1. La2Pd2O5 in No. 84: GW (G0W0 from r2SCAN) calculated electronic band gap 2.7 eV
2. MgTaOs2 in No. 123: HISS+SOC calculated electronic band gap 0.0 eV
3. LaSnB12 in No. 225: r²SCAN calculated electronic band gap 0.0 eV
4. LiMgPaS4 in No. 74: HSE calculated electronic band gap 2.9 eV
5. CaAgSb(010) surface in No. 62, 9.1 Å film: HSE12 (remark: doubtful: the k-points may have missed a band edge, or a crossing of bands) calculated electronic band gap 1.0 eV
6. LaPd2Ga4 in No. 62: r²SCAN calculated electronic band gap 0.0 eV
7. C8H8FNO2 in P21/c: HSE calculated electronic band gap 5.0 eV
8. AuAsO2 in No. 5: r2SCAN+rVV10 calculated electronic band gap 1.8 eV
9. ordered Cs0.5Rb0.5Br in No. 123, on the lattice of CsRbCl2: HSE calculated electronic band gap 6.0 eV
10. pyrite-type CdSe2: HSE calculated electronic band gap 1.5 eV
11. LiNiNp2S5 in No. 36: r²SCAN calculated electronic band gap 0.0 eV
12. BaCd2As2S6 in No. 64: HSE calculated electronic band gap 2.4 eV
13. Sr5Sn2Te2 in No. 64: HSE calculated electronic band gap 1.3 eV
14. GeSi5C2 in P3m1: AM05 calculated electronic band gap 0.0 eV
15. zinc oxide in No. 156, +1.2% biaxial strain in the (0001) plane: M08-HX calculated electronic band gap 5.9 eV [measured: unstrained ZnO (hexagonal, P63mc): band gap 3.3 eV]
16. Cs2TiI5 in No. 107: HSE calculated electronic band gap 2.6 eV
17. TiVS4 in No. 164, on the lattice of HfVS4: DFT-LDA calculated electronic band gap 0.0 eV
18. RaCoF6 in No. 12: HSE calculated electronic band gap 3.8 eV
19. La2MgMnSe5 in No. 36: r²SCAN calculated electronic band gap 1.2 eV
20. Ba24TiSi7O40 in No. 119: r2SCAN0 calculated electronic band gap 5.8 eV
21. tin niobate in No. 15: HSE calculated electronic band gap 2.5 eV [measured: optical gap 2.33 eV (roughly, with about 2.45 eV in most powders from a flux, at an unstated temperature, by diffuse reflectance)]
22. Cs3RbCu2P2 in No. 6: DFT-LDA calculated electronic band gap 0.7 eV
23. KNbS3 in No. 38: r²SCAN calculated electronic band gap 0.2 eV
24. beta-lithium sodium sulfate: HSE calculated electronic band gap 7.7 eV
25. Ge9Sn in I-4, +0.8% biaxial strain in the (001) plane: HSE (remark: doubtful) calculated electronic band gap 0.4 eV [measured: Ge0.9Sn0.1 (alloy, Fd-3m): smallest direct gap 0.53 eV (film, 59 nm, 82 K, photovoltage spectroscopy)]
26. NiAs-type PtBi in P63/mmc: r2SCAN+rVV10 calculated electronic band gap 0.0 eV [measured: band gap 0 eV (B8_1, a metal, no gap)]
27. Ba3Be3AsP2H3 in R3: r²SCAN calculated electronic band gap 1.8 eV
28. chalcopyrite copper aluminum diselenide: r2SCAN+rVV10 calculated electronic band gap 1.5 eV [measured: band gap 2.71 eV (chalcopyrite)]
29. Sc4Se3SCl4 in No. 42: LC-ωPBE calculated electronic band gap 7.2 eV
30. ZnZr4In5 in No. 123: LAK calculated electronic band gap 0.0 eV
31. LaRh2Si2 in No. 139, on the lattice of URh2Si2: HSE calculated electronic band gap 0.0 eV
32. ordered CdS0.2Se0.8(100) surface in No. 119, 4.3 Å film: HSE calculated electronic band gap 2.8 eV